Simulation summary

With r²SCAN+U, we obtain for V$_{2}$NbTaLa$_{2}$Ca$_{2}$O$_{12}$ (space group Pc) (gap: own, wavelength: 589, thickness: 30) a calculated absorption onset offset E$_{onset}$ − E$_{g}$ of 0.21 eV, a calculated Kane energy parameter of the lowest vertical band-to-band transition of 0.01 eV, a real part of the complex refractive index at 589 nm of 2.15 and a Δn(589 nm) of 0.273.

With r2SCAN, we obtain for Ga$_{3}$Co$_{2}$Ca (space group Cmcm) a Drude plasma frequency of 1.80 eV, a root-mean-square Fermi velocity of 1.91 ×10⁵ m/s, a ρ·λ of 32.1 ×10⁻¹⁶ Ω m², a ħω_p,min of 1.41 eV, a maximum plasma energy ħω_p of 2.37 eV and a ρ$_{0λ}$ along the best axis of 20.6 ×10⁻¹⁶ Ω m².

Calculations on Sn$_{2}$Ba$_{6}$NI (space group P2$_{1}$/c) with HSEsol yield an atomic volume of 39.7 A^3/atom.

Calculations on Zn$_{5}$OS$_{4}$ (space group I$\bar{4}$) with a hybrid's calculation of manganese's light (HSE06 ΔSCF on r²SCAN+U's structure, scaled to measurement) yield an emission energy E$_{em}$ of Mn²⁺ of 2.53 eV.

Calculations on Zn$_{6}$MgSc (space group Amm2) with r2SCAN yield a colour parameter L* of 86, a CIELAB a* of 0.00, a b* coordinate in CIELAB colour space of 3 and a chroma C* of 3.

Calculations on W$_{6}$Mo$_{2}$Nb$_{2}$Ta (space group Cm) (-3% biaxial strain in the (100) plane, other dimensions held) with HSE06 yield a N(E) within ~0.4 eV of E$_{F}$ of 0.340 states/eV per atom, an energy relative to the unstrained structure of 64.87 meV per atom and an average in-plane normal stress (+ tensile, − compressive) of -22.86 GPa.

With r2SCAN, we obtain for Rh$_{5}$Ge$_{3}$ (space group Pbam) an elastic constant C$_{44}$ of 83.7 GPa, an elastic constant C$_{55}$ of 94.4 GPa and an elastic constant C$_{66}$ of 52.4 GPa.

With r²SCAN with spin–orbit coupling, we obtain for CuZn2InSe4 (space group I-42m) (remark: The undoped crystal's own electrons and holes change the coefficient by 10 μV/K or more up to 10¹⁸ per cm³ at 600 K and up to 10¹⁹ at 900 K, and the second set's often at heavier doping and lower temperature too. Those values, of which some even have their sign reversed, hang on the gap, and on giving electrons and holes the same relaxation time. r2SCAN usually makes a gap too narrow. HSE06 gives these bands a gap of 1.37 eV) an a-axis Seebeck coefficient α$_{a}$ (undoped, T = 600 K) of -428 μV/K, an a-axis Seebeck coefficient α$_{a}$ (undoped, T = 900 K) of -280 μV/K, an undoped c-axis Seebeck coefficient at 600 K of -436 μV/K and an undoped c-axis Seebeck coefficient at 900 K of -283 μV/K.

With r2SCAN, we obtain for Ba2Pd3P3 (space group Immm) a Drude plasma frequency of 3.10 eV, a root-mean-square Fermi velocity of 4.75 ×10⁵ m/s, a ρ·λ of 26.5 ×10⁻¹⁶ Ω m², a ħω_p,min of 2.32 eV, a maximum plasma energy ħω_p of 3.58 eV and a ρ$_{0λ}$ along the best axis of 21.3 ×10⁻¹⁶ Ω m².

With HSE06, we obtain for ZrFeSr$_{2}$O$_{6}$ (space group P4/mmm) a calculated energy gap for one spin direction of 2.23 eV.

Calculations on CuPSe$_{3}$ (space group C2/m) with r²SCAN+rVV10 yield a calculated minimum direct energy gap of 0.20 eV.

Calculations on PdTlF$_{3}$ (space group Pm$\bar{3}$m) with r2SCAN yield a vibrational free energy at 50 K of 31 meV per atom, a vibrational free energy at 100 K of 24 meV per atom, a vibrational free energy at 200 K of 0.0 meV per atom, a vibrational free energy at 298 K of -35 meV per atom, a vibrational free energy at 600 K of -184 meV per atom and a vibrational free energy at 1000 K of -440 meV per atom.

With r2SCAN, we obtain for Ti$_{4}$ZrN$_{6}$ (space group Cmcm) an elastic shear modulus of 166 GPa and a Young's modulus (Y) of 413 GPa.

Calculations on Pt$_{8}$NiCa$_{3}$ (space group R$\bar{3}$m) with r2SCAN yield a nickel 3d occupation number per atom of 8.8, a centre of gravity of the occupied Ni 3d states with respect to the Fermi energy of -1.63 eV, a platinum 5d occupation number per atom of 9.1 and a centre of gravity of the occupied Pt 5d states with respect to the Fermi energy of -3.27 eV.

Calculations on interstitial Co in Dy2O3 (space group P-3m1) with the study of a defect (r²SCAN, against HSE06's band edges) yield a formation energy of the defect with the Fermi level at mid-gap, under growth conditions that favour it of 3.01 eV and an interstitial E$_{f}$ at E$_{F}$ = E$_{g}$/2 (elemental chemical potential) of 3.01 eV.

With r²SCAN+rVV10, we obtain for PtTe$_{5}$ (space group P2/m) an elastic constant C$_{46}$ of -17.2 GPa.

Calculations on Y$_{6}$Ge$_{2}$PSe$_{3}$ (space group C2/m) with r2SCAN yield an elastic constant C$_{11}$ of 166 GPa, an elastic constant C$_{12}$ of 28.3 GPa, an elastic constant C$_{13}$ of 31.4 GPa, an elastic constant C$_{22}$ of 145 GPa, an elastic constant C$_{23}$ of 59.3 GPa and an elastic constant C$_{33}$ of 138 GPa.

Calculations on Bi$_{2}$Tl (space group P6/mmm) with PBEsol+SOC yield a N(E) within ~0.2 eV of E$_{F}$ of 0.471 states/eV per atom and a mean Fermi speed of 9.301 10⁵ m/s.

With r2SCAN, we obtain for a La$_{2}$OC$_{2}$N$_{4}$(20$\bar{1}$) slab (space group C2/c) (La-terminated, with N beneath) an isotropic surface stress f (tensile positive) of 0.5 N/m.

Calculations on a neutral Te vacancy in Zr3Te (space group P42/n) (Te-rich) with r2SCAN yield a defect formation energy (no ionic relaxation) of 4.48 eV and a net magnetic moment change Δμ of 0.0 μ_B.

With rev-vdW-DF2, we obtain for a freestanding sheet of SrO$_{4}$Cl$_{2}$ (space group Ccce) (1 layer) a cleaving energy of 0.27 J m⁻².

Calculations on PtCs$_{2}$ (space group P6$_{3}$/mmc) with r2SCAN yield a vibrational frequency with the highest IR intensity of 44 cm-1, an integrated intensity of the strongest infrared absorption band of 99.4 km/mol, an infrared intensity sum of 155 km/mol and a highest LO frequency of the IR-active modes of 86 cm-1.

With r2SCAN, we obtain for Cr$_{3}$Cu$_{3}$Te$_{8}$ (space group R$\bar{3}$m) a Cr-site μ$_{spin}$ magnitude (incl. SOC) of 3.06 μ_B.

With r²SCAN+rVV10, we obtain for Bi$_{2}$GaLa$_{5}$ (space group Pbam) an atomic volume of 33.4 A^3/atom.

With PBEsol, we obtain for the (10-10) surface of V2FePt6 (space group P-62m) (19.1 Å film) (remark: not the ground state; doubtful: the cells may be in different spin or electronic states, so their differences needn't come from the stated change) a net magnetic moment μ of 0.31 μB/atom.

With r2SCAN, we obtain for Ti3Zn3O (space group Fd-3m) a phonon energy at which the cumulative resistivity at 77 K reaches 50% of its total of 18 meV.

With r²SCAN shifted to the HSE06 gap with spin–orbit coupling, we obtain for ScPoBr (space group Pmmn) a calculated onset energy in excess of the band gap E$_{g}$ of 0.54 eV, a photon energy hν at the 10 per micron onset of direct absorption of 1.81 eV, a direct absorption coefficient at 589 nm of 30 per μm and an ideal solar cell efficiency for a 0.5 μm thick absorber with direct absorption only of 9.9 %.

Calculations on V$_{7}$BiSr$_{12}$O$_{32}$ (space group P1) with r2SCAN yield an atomic volume of 14.4 A^3/atom.

Calculations on PdTiS$_{2}$ (space group P$\bar{6}$m2) with r2SCAN yield a formation enthalpy of -1.04 eV per atom.

Calculations on Cl$_\text{S}$ in CuAgS (space group Pnma) (in the growth that favours it most) with r²SCAN with HSE06 band edges yield a formation energy at the VBM for charge state +1 of 0.70 eV, a formation energy at the VBM for charge state 0 of 1.70 eV and a formation energy at the VBM for charge state -1 of 2.47 eV.

Calculations on SnGe$_{2}$N$_{4}$ (space group Imma) with PET-OMat-S (machine-learned potential) yield a bulk modulus B of 184 GPa.

Calculations on V$_{2}$SeS$_{3}$ (space group Pm) with r²SCAN+rVV10 yield a B/G of 1.71, a v$_{l}$ of 4.24 km s⁻¹, a transverse speed of sound of 2.43 km s⁻¹, an average speed of sound of 2.70 km s⁻¹, a Θ$_{D}$ of 305 K and a minimum lattice thermal conductivity of 0.73 W m-1 K-1.